Crystal, Space group, System, Method, Remark, Result, measured
BaAg₈S₅, P2₁/m, -, r²SCAN, -, energy above hull (E_hull) 0.0 meV atom⁻¹; cohesive energy 3.31 eV per atom; density ρ 6.58 g/cc, -
delta-YH2, Fm-3m, -, r²SCAN, "metallic, and in good metals electrons carry most of the heat", electronic part of the thermal conductivity at 300 K derived from the electrical resistivity via the W–F law 46 W/m·K; B/G 1.46; vl 6.16 km s⁻¹; sound velocity vT (shear mode) 3.69 km s⁻¹; Debye sound velocity vD 4.08 km s⁻¹; Debye temperature (ΘD) 534 K; minimum lattice thermal conductivity κ_min 1.5 W/m·K, Debye temperature = 537 K
Ca₂SiTe₄, Pnma, -, r²SCAN+rVV10, -, b-axis electron effective mass 0.57 m₀; electron effective mass along [100] 0.76 m₀; electron mass parallel to the c-axis 1.9 m₀, -
La2RhAu3Zn4, P-4m2, -, r²SCAN, -, DOS(EF) 0.53 per eV per atom, -
Sr₃In₂P₄, Pnnm, -, "AMSET without the carriers' screening of phonons (r²SCAN's bands fitted to HSE06's, with spin-orbit coupling)", -, "POP share of the total hole scattering rate at 600 K (pure crystal) 98 %; thermoelectric power factor (PF) anisotropy ratio, best/worst axis, with hole doping optimized for the best axis (AMSET, T = 600 K) 3.9; peak thermoelectric power factor (PF) for holes along the most favorable axis calculated with AMSET at 600 K 8.8 μW/(cm K²); AMSET electrical conductivity at 600 K for a hole concentration of 10¹⁹ cm⁻³ 20 S/cm; hole mobility at p = 10¹⁹ cm⁻³ and 600 K (AMSET) 12 cm²/Vs", -
PrIrPt, Imma, -, PBEsol, -, electronic DOS in a window of about ±0.2 eV centered on the Fermi energy 2.541 states/eV per atom; spin polarisation of the electronic states near the Fermi level 72.34 %; maximum atom-resolved spin moment 2.002 μB, -
CaAgVO₄ (001) surface, Pnma, "terminated by a half layer of O over a half layer of O, Ag, V, 2 O, Ca, Ca, 2 O, V, Ag and 2 O", r²SCAN, -, mean in-plane tensile surface stress 1.1 N/m, -
Pb₃CdTe₄, Pmmm, +1% (001) biaxial strain, HISS+SOC, -, total energy per atom referenced to zero strain 1.664 meV atom⁻¹; avg. in-plane stress (+ = tension) 0.815 GPa, -
CaLaAl3O7, Cmm2, -, r²SCAN, signs depend on the cell's orientation, piezoelectric strain constant d15 5.8 pC/N; piezoelectric strain constant d24 -12.3 pC/N; piezoelectric strain constant d31 -0.1 pC/N; piezoelectric strain constant d32 0.1 pC/N; piezoelectric strain constant d33 0.2 pC/N, -
Na₅AuO₄, C2/m, 600 K, r²SCAN, -, median mean free path of heat carriers 13 nm; median group speed of heat-conducting phonon modes 2.7 km s⁻¹; median lifetime of heat-carrying phonons 4.7 ps, -
Li₃VO₄ (lithium orthovanadate), I4̄2m, -, r²SCANh, -, computed band gap Eg 5.38 eV, "Li3VO4 (Pmn21): optical gap = 3.87 eV (single crystal, UV-visible transmission edge)"
KRb₃Ag₄Se₄, I4mm, applied [001]–[110] shear of +3.6%, PBEsol, -, frequency of the lowest Γ-point optical mode (negative values denote imaginary frequencies) 30.65 1/cm, -